{"formula": "Ba2SeS", "sg": "R-3m", "xc": "r2SCAN+rVV10", "∂Eg/∂p [meV/GPa]": -35.8, "calculated derivative of the band gap with respect to ln V [eV]": 1.56, "calculated slope of the minimum direct gap vs. ln(V/V0) [eV]": 2.05, "bulk modulus −V(∂P/∂V) [GPa]": 43.5}
{"formula": "CBTS (BaCu2SnS4)", "sg": "P3121", "xc": "DFT (r2SCAN)", "shortest Cu–S bond length [Å]": 2.31, "shortest Sn–S bond length [Å]": 2.43, "shortest Ba–S bond length [Å]": 3.21}
{"formula": "Fe2Pt2O7", "sg": "Fd-3m", "case": "at a temperature of 600 K", "xc": "r2SCAN+U", "frequency ω at which the normalized cumulative κL reaches 50% [1/cm]": 56, "frequency ω at which the normalized cumulative κL reaches 90% [1/cm]": 172}
{"formula": "ScFBrI", "sg": "R3m", "xc": "HSE06+D3(BJ)", "ω_max(Γ) of the simulation cell [1/cm]": 339.0}
{"formula": "Sn2Ge2SeTe3", "sg": "Cm", "case": "+1.5% shear, axes [010] and [001]", "xc": "DFT (r2SCAN)", "calculated direct band gap [eV]": 0.613}
{"formula": "NaAlTe2", "sg": "I-42d", "xc": "r2SCAN+rVV10", "magnetic moment per atom [Bohr magnetons per atom]": 0.0}
{"formula": "RbTa3O6(TeO3)2", "sg": "Pbcm", "xc": "DFT (r2SCAN)", "EFG Vzz (Rb) [×10²¹ V/m²]": 3.11, "electric field gradient asymmetry η at the rubidium nucleus": 0.72, "magnitude of e²qQ/h at the Rb site [MHz]": 10.1, "max. NQR freq. (Rb) [MHz]": 5.44, "EFG Vzz (Te) [×10²¹ V/m²]": -45.6, "electric field gradient asymmetry η at the tellurium nucleus": 0.09}
{"formula": "C7H10N2", "sg": "P21/c", "xc": "r2SCAN+rVV10", "single-crystal elastic constant C44 [GPa]": 13.4, "single-crystal elastic constant C55 [GPa]": 3.0, "single-crystal elastic constant C66 [GPa]": 7.2, "single-crystal elastic constant C15 [GPa]": 1.3, "single-crystal elastic constant C25 [GPa]": -2.1, "single-crystal elastic constant C35 [GPa]": -0.1}
{"formula": "Cd5SSe3Te", "sg": "R3m", "xc": "Stillinger-Weber (force field)", "average volume per atom [Å^3/atom]": 28}
{"formula": "Rb4PbO4", "sg": "P-1", "xc": "hybrid DFT (HSE06)", "calculated E_gap [eV]": 3.1}
{"formula": "Pd2Au2Sn", "sg": "Imma", "xc": "DFT (r2SCAN)", "DOS at the Fermi level (SOC included) [per eV per atom]": 0.42}
{"formula": "Ta5Mo4Mn", "sg": "P4/mmm", "xc": "PBEsol + SOC", "plasma frequency along the a axis [eV]": 7.0, "ωp (E ∥ c) [eV]": 5.8}
{"formula": "MoOF", "sg": "C2/m", "xc": "r2SCAN+U+rVV10", "electron effective mass m* [m_0]": 3.10}
{"formula": "Sr4Cu2Fe3O8Se2", "sg": "I4/mmm", "xc": "DFT (r2SCAN)", "phonon free energy at 50 K [meV/atom]": 46, "phonon free energy at 100 K [meV/atom]": 43, "phonon free energy at 200 K [meV/atom]": 28, "phonon free energy at 298 K [meV/atom]": 4, "phonon free energy at 600 K [meV/atom]": -109, "phonon free energy at 1000 K [meV/atom]": -317}
{"formula": "CaZrSb2", "sg": "R-3m", "xc": "r2SCAN+rVV10", "ε1 at 633 nm": 2.9, "dielectric loss factor ε″ at 633 nm wavelength": 6.9}
{"formula": "K3La2ScTe6", "sg": "C2/m", "xc": "r2SCAN+rVV10", "magnitude of e²qQ/h at the Sc site [MHz]": 1.51, "max. NQR freq. (Sc) [MHz]": 0.322}
{"formula": "IrPt2Sn", "sg": "P4/mmm", "xc": "DFT (r2SCAN)", "formation energy from the elements [eV per atom]": -0.2}
{"formula": "MgCo6AsP3(122) surface", "sg": "Amm2", "case": "terminated by CoP over 3 Co", "xc": "DFT (r2SCAN)", "E_vac − EF [eV]": 4.4}
{"formula": "Ni3Pd", "sg": "Pmma", "xc": "DFT (r2SCAN)", "magnetic moment per atom [Bohr magnetons per atom]": 0.7, "experiment": "Ni0.75Pd0.25 (alloy, Fm-3m): saturation moment per atom = 0.59 μB"}
{"formula": "K4Au7Ge2", "sg": "R-3m", "xc": "DFT (r2SCAN)", "magnetic moment per atom [Bohr magnetons per atom]": 0.0}
{"formula": "Sc3CSbN", "sg": "P-3m1", "xc": "DFT (r2SCAN)", "formation energy from the elements [eV per atom]": -1.2}
{"formula": "Zn2NI", "sg": "Pnma", "xc": "DFT (r2SCAN)", "mean Zn on-site force constant [N/m]": 157, "mean N on-site force constant [N/m]": 287, "mean I on-site force constant [N/m]": 49}
{"formula": "HfPd4Zn5(101) surface", "sg": "P4/mmm", "case": "slab thickness = 12.1 Å", "xc": "N12", "remark": "doubtful: it includes the strain energy of another functional's geometry", "E_surf [J/m2]": 1.7}
{"formula": "rubidium sesquioxide (Rb4(O2)3)", "sg": "Fdd2", "xc": "DFT (r2SCAN)", "Fermi-level DOS projected onto O 2p orbitals (per eV per O atom)": 0.65}
{"formula": "Ca2Ni3Ge5", "sg": "Ibam", "xc": "DFT (r2SCAN)", "shortest Ni–Ge bond length [Å]": 2.34, "shortest Ca–Ge bond length [Å]": 2.92}
{"formula": "Nb4AuC3", "sg": "P63/mmc", "xc": "DFT (r2SCAN)", "remark": "metallic, and in good metals electrons carry most of the heat", "vl [km/s]": 6.17, "speed of sound (transverse waves) [km/s]": 3.09, "Debye-averaged speed of sound [km/s]": 3.46, "Debye temperature [K]": 437, "κL,min [W/(m·K)]": 1.2}
{"formula": "NbIr3 (111) grown on MgB9N (0001)", "xc": "r2SCAN+rVV10", "minimum interfacial distance [Å]": 2.23, "interfacial dipole energy [eV]": 0.97}
{"formula": "Na3Ce2ThS6", "sg": "C2/m", "xc": "DFT (r2SCAN)", "number of 3p electrons per sulfur atom in filled states": 4.8, "occupied S 3p band center relative to the Fermi level [eV]": -4.28}
{"formula": "Mg4Sb2O9", "sg": "P-3c1", "case": "point defect N_O, Wyckoff 6f, x = 0.29, y = 0, z = 0.25", "xc": "r2SCAN with HSE06 band edges", "(+1/0) defect level above the top of the valence band [eV]": 1.04, "(+1/0) defect level below the bottom of the conduction band [eV]": 3.78, "(0/-1) defect level above the top of the valence band [eV]": 2.60, "(0/-1) defect level below the bottom of the conduction band [eV]": 2.22}
{"formula": "La3Ga5HfO14", "sg": "P321", "xc": "DFT (r2SCAN)", "Bader partial charge averaged over La sites [e]": 2.24, "Bader partial charge averaged over Ga sites [e]": 1.92, "Bader partial charge averaged over Hf sites [e]": 2.70, "Bader partial charge averaged over O sites [e]": -1.36}
{"formula": "Fe2Rh4SnPb", "sg": "Cmmm", "xc": "DFT (r2SCAN)", "average volume per atom [Å^3/atom]": 15}
{"formula": "silver indium tungstate (AgInW2O8)", "sg": "P2/c", "case": "at a temperature of 600 K", "xc": "DFT (r2SCAN)", "frequency at 50% cumulative lattice thermal conductivity for 100 nm grains [1/cm]": 62, "frequency at 90% cumulative lattice thermal conductivity for 100 nm grains [1/cm]": 448}